DFT results

NiSc6Br10 [P-1] / r2SCAN+rVV10 shifted to the HSE06 gap / n_∞ 2.66 / electronic part of the relative permittivity (ε_el) 7.06 / index of refraction at 589 nm 1.98 / long-wavelength Δn 0.086 / birefringence at 589 nm 0.285 / direct optical absorption onset E_onset at 1 μm⁻¹ 1.22 eV
monoclinic ZrO2 [P21/c], As on Zr's site / r2SCAN with HSE06 band edges / no-phonon line energy for hole trapping by the defect in charge state 0 2.71 eV / lattice relaxation energy for hole capture by the 0 charge state 1.71 eV / avg. phonon energy (h⁺ capture at q = 0) 40 meV / lower bound on the Huang–Rhys factor S for hole capture in charge state 0 42.9 / classical barrier for nonradiative hole capture in charge state 0 0.15 eV / peak photon energy emitted if hole capture by the 0 charge state is radiative 1.00 eV
SrSc2InGe [I4mm] / PET-OMAD-S (machine-learned potential) / lowest optical-branch frequency at the BZ center (negative for an imaginary mode) 88.92 1/cm
Al2SnO4 [Ama2], at 300 K / r²SCAN / 50% thermal conductivity accumulation frequency 54 1/cm / 90% thermal conductivity accumulation frequency 299 1/cm
2H-CuScO2 [P63/mmc] / r2SCAN+U / theoretical VBM–CBM gap 3.09 eV [measured: CuScO2 (phase not stated): optical gap = 3.3 eV]
Zr2MnCu [P4/mmm] / r²SCAN / saturation magnetization 0.32 T / spin polarisation P(E_F) -19 %
Li3TbTe3 [R-3] / r²SCAN / density ρ 4.78 g cm⁻³ / formation energy ΔE_cp relative to the most competing phases 22 meV per atom
C15H11NO4 [P-1] / HSE / theoretical VBM–CBM gap 3.68 eV
ErMgHg2 [Fm-3m] / r²SCAN / ρ(300 K) 9.8 μΩ·cm
CsSc12Si2Te12 [P2/m] / r2SCAN+rVV10 / formation energy from the elements -1.31 eV per atom
Y6AuSe3S2 [C2/m] / r²SCAN / electronic density of states at the Fermi level N(E_F) 0.35 per eV per atom
Ag2SiSe3 [Cmc21], holes / r2SCAN with spin–orbit coupling (remark: The undoped crystal's own electrons and holes change the coefficient by 10 μV/K or more up to 10¹⁸ per cm³ at 900 K, and the second set's often at heavier doping and lower temperature too. Those values hang on the gap, and on giving electrons and holes the same relaxation time. r2SCAN usually makes a gap too narrow. HSE06 gives these bands a gap of 1.47 eV) / (PF/τ)_max (300 K) 5.9 ×10¹⁰ W/(m K² s) / (PF/τ)_max (600 K) 17 ×10¹⁰ W/(m K² s) / (PF/τ)_max (900 K) 30 ×10¹⁰ W/(m K² s)
CuAsTe [C2/m] / r²SCAN / optical reflectivity R at 450 nm 43 % / optical reflectivity R at 550 nm 47 % / optical reflectivity R at 633 nm 50 % / optical reflectivity R at 650 nm 51 %
Y3Co3Si7 [Amm2] / r²SCAN / superconducting pairing gap 0.84 meV / relative width of the superconducting gap distribution 71 % / London length λ_L 77 nm / ξ 56 nm / phonon-enhanced Sommerfeld coefficient 24 mJ/(K² mol of formula units) / DOS at E_F summed over both spin channels 0.44 per eV per atom
Cr2Pd9In [P4/mmm] / r²SCAN / second-order elastic constant C11 205 GPa / second-order elastic constant C12 146 GPa / second-order elastic constant C13 147 GPa / second-order elastic constant C33 200 GPa / second-order elastic constant C44 82.4 GPa / second-order elastic constant C66 84.9 GPa
hcp Mg [P63/mmc] / HSE / B_0 38 GPa [measured: bulk modulus = 34.1 GPa (hcp)]
PtTa2Te6 [C2/m], at 2 GPa / r2SCAN+D3(BJ) / DOS within ~0.2 eV of E_F 0.393 states/eV per atom
Mn3Sn2Se2 [R-3m] / r²SCAN / atomic volume 20.6 Å³ per atom
beta-In2S3, In vacancy defect, site 8e at 0 0.25 0.2, in the growth that favours it most / r2SCAN with HSE06 band edges / defect formation energy at the valence band maximum (q = +3) -0.81 eV / defect formation energy at the valence band maximum (q = +2) 0.23 eV / defect formation energy at the valence band maximum (q = +1) 0.81 eV / defect formation energy at the valence band maximum (q = 0) 2.18 eV / defect formation energy at the valence band maximum (q = -1) 3.48 eV / defect formation energy at the valence band maximum (q = -3) 5.42 eV
CaMgPt2Al [I-4m2] / r²SCAN / magnitude of the Mg quadrupole coupling constant 2.78 MHz / highest Mg NQR frequency 0.834 MHz / electric field gradient (EFG) V_zz at aluminum nuclei 0.28 ×10²¹ V/m² / electric field gradient asymmetry η at the aluminum nucleus 0.00 / magnitude of the Al quadrupole coupling constant 1.01 MHz / highest Al NQR frequency 0.302 MHz
Cu2Mn3Ti(PO4)6 [P1] / r2SCAN+U / effective density of states in the valence band at 300 K 3.4e+20 per cm³ / energy separation to the next valence band of the same spin 0.08 eV / energy separation between the spin-up and spin-down valence-band maxima 0.63 eV
Gd3NbO7 [C2221] / r²SCAN / electric field gradient (EFG) V_zz at niobium nuclei 10.8 ×10²¹ V/m² / electric field gradient asymmetry η at the niobium nucleus 0.11 / magnitude of the Nb quadrupole coupling constant 83.7 MHz / highest Nb NQR frequency 13.9 MHz
Li4BeH6 [Cc] / r2SCAN with spin–orbit coupling / valence-band spin splitting 0.00 meV / energy separation of the spin-split conduction bands 0.00 meV
InTe2O5F [C2221] / r²SCAN / average QTAIM atomic volume of In 11.6 Å³ / average QTAIM atomic volume of Te 17.5 Å³ / average QTAIM atomic volume of O 14.3 Å³ / average QTAIM atomic volume of F 14.7 Å³
SrCa2P2 [P-3m1], at 600 K / r2SCAN+rVV10 / cubic anharmonic force as a percentage of the harmonic force at classical thermal displacements 25 / four-phonon percentage of the total scattering rate of heat-carrying phonons 12 / coherence contribution to lattice thermal conductivity in percent 8
NiAgBi2 [P-3m1] / r²SCAN / density ρ 10.75 g cm⁻³ / formation energy ΔE_cp relative to the most competing phases 46 meV per atom / atomisation energy per atom 2.98 eV per atom / total DOS at the Fermi energy 0.36 per eV per atom
CaNiF5 [P21/c] / HSE / theoretical minimum direct band gap 3.51 eV
NbPd2 [Immm] / r²SCAN / magnetization M 0.00 μB/atom
stannite-type Cu2HgGeS4, +1% biaxial strain in the (100) plane / PET-OMat-S (machine-learned potential) / atomic volume 20.6 Å³ per atom [measured: unstrained Cu2HgGeS4 (I-42m): volume = 19.84 Å³/atom (diffraction)]
NaMoO2(BrO4) [P21212] / r2SCAN, static, by perturbation theory / static Kurtz–Perry effective NLO coefficient d_KP 2.07 pm/V / max. static d_eff (all polarizations parallel) 2.83 pm/V
stannite Ag2CdGeSe4 / r2SCAN+rVV10 shifted to the HSE06 gap / theoretical optical absorption onset relative to E_g 0.02 eV / direct optical absorption onset E_onset at 10 μm⁻¹ 2.10 eV / α at 589 nm (direct transitions only) 10 per μm / ideal solar cell efficiency η (thickness L = 0.5 μm, direct absorption) 27.5 %
Ag2ZnSiS4 [Pc] / HSE / theoretical minimum direct band gap 3.04 eV / theoretical SOC-corrected band gap 2.92 eV / density ρ 4.29 g cm⁻³ / formation energy ΔE_cp relative to the most competing phases -20 meV per atom [measured: optical gap = 3.28 eV (at an unstated temperature, by diffuse reflectance spectroscopy), density = 4.366 g/cm³ (monoclinic, calculated from X-ray cell)]